Formula & Symmetry & System & Method & Result & observed \\
\hline
SiSn & Cm & at 3 GPa & DFT (r2SCAN) & lattice constant a 13.84 angstrom; cell length b 4.147 angstrom; c 5.937 angstrom; ρ 4.733 g cm⁻³; mean nearest-neighbour distance 2.458 angstrom; shortest center-to-vertex distance in the Sn coordination polyhedron 2.562 angstrom & - \\
In3AlSb4 & R3m & Cd substituting for In (site 3 of 3), 8.33% Cd & DFT (r2SCAN) & lattice constant a 4.552 angstrom; c 44.92 angstrom; avg. dopant–NN distance (4 neighbors) 2.786 angstrom; volume change per atom -0.354 % & - \\
Ba5In4Te4S7 & Imm2 & - & LAK & lattice constant a 4.460 angstrom; cell length b 40.082 angstrom; c 7.544 angstrom & a = 4.376, b = 39.11, c = 7.345 Å (293 K, diffraction, on the paper's own axes) \\
ordered Ga0.5Al0.5Se0.5S0.5 & P3m1 & -1% equibiaxial strain in (0001) & r2SCAN+D3(BJ) & lattice constant a 3.630 angstrom; c 7.983 angstrom; ρ 3.786 g cm⁻³; mean nearest-neighbour distance 2.373 angstrom; shortest center-to-vertex distance in the Se coordination polyhedron 2.429 angstrom; longest Se–X distance (X = first-shell neighbor) 2.429 angstrom & - \\
Mg5Pt6Al & Immm & - & DFT (r2SCAN) & lattice constant a 4.182 angstrom; cell length b 6.994 angstrom; c 12.48 angstrom; ρ 12.00 g cm⁻³; mean nearest-neighbour distance 2.679 angstrom & - \\
ordered CoNiAs0.25P0.75 & I4mm & pressure: 2.5 GPa & DFT (r2SCAN) & lattice constant a 4.897 angstrom; c 11.14 angstrom; ρ 7.936 g cm⁻³; mean nearest-neighbour distance 2.167 angstrom; shortest center-to-vertex distance in the As coordination polyhedron 2.205 angstrom; longest As–X distance (X = first-shell neighbor) 2.528 angstrom & - \\
Sc2In2GaN5 & R3m & - & DFT-PBEsol & lattice constant a 3.202 angstrom; c 38.50 angstrom & - \\
Cs4BeP2 & R-3m & - & DFT (r2SCAN) & lattice constant a 6.108 angstrom; c 26.55 angstrom; ρ 3.498 g cm⁻³; mean nearest-neighbour distance 2.915 angstrom & - \\